First-principles data

Q: What does HSE06 give for ordered YAl₀.₅In₀.₅N₂ in Cmmm, #65?
A: The calculated band-gap energy is 1.54 eV.

Q: What does HSE06 give for MgTi₂O₄ in Imma, #74?
A: The calculated band-gap energy is 2.26 eV.

Q: What does PBEsol give for TaNb₂Se in P4/nmm, #129?
A: The calculated band-gap energy is 0.00 eV.

Task: estimate the RPBE result for RbTiO(PO4) in Pna21.
Answer: calculated band-gap energy 3.00 eV
Experiment gives it an optical gap of 3.44 eV (along a, polarized transmission).

Task: estimate the vdW-DF-cx result for Zn4SnSi3P8 in C2.
Answer: calculated band-gap energy 1.34 eV

Q: What does HSE12s give for SrMgZnGa₂(100) in I-4m2, #119 (6.5 Å thick film)?
A: The calculated band-gap energy is 0.00 eV.

Task: estimate the HSE06 result for La₂Ni₂Ag(101) in P4/mbm, #127 (11.8 Å thick film).
Answer: calculated band-gap energy 0.00 eV

Q: What does HSE06 give for C₁₄H₂₀O₄ in P-1, #2?
A: The calculated band-gap energy is 5.93 eV.

Task: estimate the PBEsol+DMFT result for the (100) surface of Ti2Au3 in P4/nmm (6.7 Å film).
Answer: calculated band-gap energy 0.00 eV

Q: What does HSE06 give for ordered Cd₀.₇₅Zn₀.₂₅S in I-42m, #121?
A: The calculated band-gap energy is 2.32 eV.

Task: estimate the HSE06 result for Sn2GeS4 in P21/c.
Answer: calculated band-gap energy 2.18 eV

Q: What does HSE12 give for SrNiAuAg in R3m, #160?
A: The calculated band-gap energy is 0.00 eV.

Task: estimate the HSE12s+SOC result for Hf₂S in P6₃/mmc, #194 (-0.8% strain applied along the [1-100] axis).
Answer: calculated band-gap energy 0.00 eV

Task: estimate the HSE06 result for Li₄Ir₂ZnGe in P-4m2, #115.
Answer: calculated band-gap energy 0.00 eV

Task: estimate the HSE06 result for Co₈RhGe₈Te₇ in P1, #1.
Answer: calculated band-gap energy 0.34 eV

Task: estimate the HSE06 result for BaZnVF₇ in P2₁/c, #14.
Answer: calculated band-gap energy 3.61 eV